{"compound": "Ta5Zn", "space_group": "P-62m", "method": "DFT-r2SCAN", "V/N [Å^3/atom]": 18}
{"compound": "Sr5P8", "space_group": "C2/m", "system": "C_{P} defect, 4i site at (0.29, 0, 0.74), under the growth conditions most favorable for the defect", "method": "r2SCAN+rVV10 with HSE06 band edges", "defect formation energy ΔH_D,q (q = +2, E_F = E_V) [eV]": 2.83, "defect formation energy ΔH_D,q (q = +1, E_F = E_V) [eV]": 2.90, "defect formation energy ΔH_D,q (q = 0, E_F = E_V) [eV]": 3.38, "defect formation energy ΔH_D,q (q = -1, E_F = E_V) [eV]": 3.98}
{"compound": "MgNi2Sb", "space_group": "P63/mmc", "method": "DFT-r2SCAN", "modulus of rigidity (G) [GPa]": 62, "Young's modulus E [GPa]": 156}
{"compound": "rutile (TiO2)", "system": "Ga_{Ti}-Nb_{Ti} complex", "method": "DFT-HSE06", "remark": "sensitive to the host's soft mode", "association energy (positive means attraction) for Fermi level at the host's own trapped hole's level [eV]": -0.05, "association energy (positive means attraction) for E_F at midgap [eV]": 0.00, "association energy (positive means attraction) for Fermi level at the host's own trapped electron's level [eV]": 0.09, "association energy (positive means attraction) for neutral defects [eV]": 2.88}
{"compound": "h-LiMnBO3", "system": "neutral F_{i} defect, relative to the pure elements, supercell of 36 atoms", "method": "DFT-PBEsol", "remark": "not the ground state", "formation energy [eV]": -2.3}
{"compound": "alpha-CF4", "space_group": "C2/c", "method": "rVV10", "remark": "without LO-TO splitting", "ω_max(Γ) [cm-1]": 1207}
{"compound": "MnGa2TeO8", "space_group": "Cmmm", "method": "r2SCAN + spin-orbit coupling", "MAE density [MJ/m³]": 0.13, "magnetocrystalline anisotropy (MCA) [meV per magnetic atom]": 0.10}
{"compound": "KAsS2", "space_group": "P-3m1", "method": "SCAN", "hole effective mass m_h* harmonically averaged over directions [m0]": 0.936}
{"compound": "BaSrZn2O2Te2", "space_group": "P3m1", "method": "DFT-r2SCAN", "maximum longitudinal piezoelectric coefficient e_33* [C m⁻²]": 0.33, "maximum longitudinal piezoelectric strain coefficient [pC/N]": 6.1, "largest shear piezoelectric modulus d [pC/N]": 13.8, "magnitude of the hydrostatic piezoelectric strain constant [pC/N]": 2.8, "maximum longitudinal g coefficient [mV m/N]": 60.7, "maximum thickness-mode electromechanical coupling coefficient k_t² [%]": 1.4}
{"compound": "Sr2CuZnO2Se2", "space_group": "P3m1", "method": "DFT-r2SCAN", "magnitude of e²qQ/h at the Zn site [MHz]": 20.2, "highest ν_NQR(Zn) [MHz]": 6.06}
{"compound": "hexagonal GaTe", "space_group": "P63/mmc", "method": "r2SCAN + spin-orbit coupling", "remark": "The undoped crystal's own electrons and holes change the coefficient by 10 μV/K or more up to 10¹⁸ per cm³ at 600 K and up to 10¹⁹ at 900 K, and the second set's often at heavier doping and lower temperature too. Those values hang on the gap, and on giving electrons and holes the same relaxation time. r2SCAN usually makes a gap too narrow. HSE06 gives these bands a gap of 0.78 eV", "conductivity-to-relaxation-time ratio (undoped, a direction, 300 K) [×10¹⁸ per Ω m s]": 0.00021, "conductivity-to-relaxation-time ratio (undoped, a direction, 600 K) [×10¹⁸ per Ω m s]": 0.044, "conductivity-to-relaxation-time ratio (undoped, a direction, 900 K) [×10¹⁸ per Ω m s]": 0.35, "ratio of c-axis electrical conductivity to relaxation time at room temperature without doping [×10¹⁸ per Ω m s]": 0.00045, "ratio of c-axis electrical conductivity to relaxation time at 600 K without doping [×10¹⁸ per Ω m s]": 0.090, "ratio of c-axis electrical conductivity to relaxation time at 900 K without doping [×10¹⁸ per Ω m s]": 0.64}
{"compound": "C20H26Cl6N6O4Pu", "space_group": "P-1", "method": "r2SCAN+rVV10", "n(Cl 3p) per atom summed over filled states": 5.5, "occupied Cl 3p band center relative to the valence band maximum [eV]": -2.19}
{"compound": "amorphous Ti62Hf38 oxide", "method": "r2SCAN with HSE06's shift", "remark": "a learned potential made the glass", "computed optical band gap (Tauc) [eV]": 4.106, "index of refraction (n) for 633 nm light": 2.290}
{"compound": "Sr2LaSe3", "space_group": "C2/m", "method": "r2SCAN+rVV10", "n(La 5d) per atom summed over filled states": 2.1, "n(La 4f) per atom summed over filled states": 0.2, "DOS-weighted average of E − E_F over occupied La 4f states [eV]": -3.14, "n(Se 4p) per atom summed over filled states": 5.0, "DOS-weighted average of E − E_F over occupied Se 4p states [eV]": -4.23}
{"compound": "CaPdP2O7", "space_group": "Imma", "method": "DFT-r2SCAN", "pressure coefficient of the band gap dE_g/dP [meV/GPa]": -27.1, "computed dE_g/d ln V [eV]": 2.05, "computed V(∂E_g^dir/∂V) [eV]": 1.99, "bulk modulus [GPa]": 75.6}
{"compound": "Ra2MnTaO6", "space_group": "I4/mmm", "method": "r2SCAN+U", "n(Mn 3d) per atom summed over filled states": 4.9, "occupied Mn 3d band center relative to the valence band maximum [eV]": -3.59, "n(Ta 5d) per atom summed over filled states": 2.4, "occupied Ta 5d band center relative to the valence band maximum [eV]": -3.62, "n(O 2p) per atom summed over filled states": 5.1, "occupied O 2p band center relative to the valence band maximum [eV]": -2.27}
{"compound": "ML Sb2Te3 contacted by TiSe2", "method": "r2SCAN+rVV10", "ideal work of separation (unrelaxed) [J/m²]": 0.273, "interface distance d [angstrom]": 3.401, "contact work function [eV]": 5.523, "VL shift on addition of the two-dimensional layer [eV]": -0.547}
{"compound": "Ba3Sb2O", "space_group": "Pbam", "system": "T = 300 K", "method": "r2SCAN+rVV10", "lattice component of thermal conductivity (κ_l) [W/m-K]": 1.2, "κ_L (isotopically pure) [W/m-K]": 1.2, "κ_lat (grain size 100 nm) [W/m-K]": 0.92, "thermal diffusivity due to phonons [mm²/s]": 0.97, "heat capacity at constant volume (C_v) [MJ/(m³ K)]": 1.19, "specific-heat-weighted anharmonic phonon linewidth in percent of frequency": 2.3}
{"compound": "CClSb", "space_group": "I4mm", "method": "MACE-MPA-0+D3(BJ) (machine-learned potential)", "lowest optical-branch frequency at the BZ center (negative for an imaginary mode) [cm-1]": 30.80}
{"compound": "CaIrO3", "space_group": "R-3c", "method": "DFT-HSE06", "computed band gap E_g [eV]": 0.0, "experiment": "CaIrO3 (post-perovskite, Cmcm): band gap 0.34 eV (resistivity)"}
{"compound": "Hf5Ta3N12(111) slab", "space_group": "I2_13", "method": "DFT-r2SCAN", "surface energy γ [J/m²]": 1.4}
{"compound": "L12 LaTl3", "space_group": "Pm-3m", "method": "DFT-r2SCAN", "L* (CIELAB colour)": 89, "a* (CIELAB colour)": -2, "CIELAB b* (+ yellow, − blue)": 13, "C*": 13}
{"compound": "B8O", "space_group": "Cm", "method": "DFT-r2SCAN", "pressure coefficient of the band gap dE_g/dP [meV/GPa]": 8.0, "computed dE_g/d ln V [eV]": -1.74, "bulk modulus [GPa]": 216}
{"compound": "SrGeN2", "space_group": "C2/c", "method": "DFT-r2SCAN", "n(Ge 4s) per atom summed over filled states": 0.9, "occupied Ge 4s band center relative to the valence band maximum [eV]": -9.60, "n(Ge 4p) per atom summed over filled states": 1.2, "occupied Ge 4p band center relative to the valence band maximum [eV]": -3.58, "n(N 2p) per atom summed over filled states": 4.5, "occupied N 2p band center relative to the valence band maximum [eV]": -1.96}
{"compound": "Sr2PuO5", "space_group": "C2/c", "method": "DFT-r2SCAN", "hole effective mass along c [m0]": 4.2, "hole effective mass along a* [m0]": 16}
{"compound": "Mg3Pt2Zn4", "space_group": "P-3m1", "method": "DFT-r2SCAN", "product of resistivity and electron mean free path along the least favourable axis [×10⁻¹⁶ Ω m²]": 16.8}
{"compound": "Sr8RhSi2O14", "space_group": "C2", "method": "r2SCAN shifted to the HSE06 gap", "computed absorption onset energy minus bandgap [eV]": 0.61, "direct optical absorption onset E_onset at 10 μm⁻¹ [eV]": 2.69, "absorption coefficient at 589 nm from direct transitions [per μm]": 0.12, "theoretical maximum power conversion efficiency of a 0.5 μm thick solar cell from direct absorption [%]": 5.0}
{"compound": "Ru2Rh3Pt4", "space_group": "C2/m", "method": "DFT-r2SCAN", "electric field gradient V_zz at Ru [×10²¹ V/m²]": -0.82, "η_Q(Ru)": 0.76, "magnitude of e²qQ/h at the Ru site [MHz]": 9.11, "highest ν_NQR(Ru) [MHz]": 2.51}
{"compound": "FeAl2(111) slab", "space_group": "Fddd", "system": "Al-terminated, with Al and Fe beneath, from the bulk band edges", "method": "DFT-HSE06", "valence band maximum below the vacuum level [eV]": 4.2}
{"compound": "PdBe4Al", "space_group": "F-43m", "method": "DFT-r2SCAN", "L* (CIELAB colour)": 70, "a* (CIELAB colour)": -2, "CIELAB b* (+ yellow, − blue)": -4, "C*": 5}
{"compound": "Au6GaGe2", "space_group": "C2/m", "method": "DFT-r2SCAN", "R(450 nm) [%]": 66, "R(550 nm) [%]": 73, "R(633 nm) [%]": 75, "R(650 nm) [%]": 76}
{"compound": "ScHCl", "space_group": "R-3m", "method": "r2SCAN+rVV10", "optical absorption per unit volume of a small spherical particle in water between 400 and 700 nm [μm²/μm³]": 33, "optical absorption per unit volume of a small spherical particle in water between 700 and 1350 nm [μm²/μm³]": 6.6}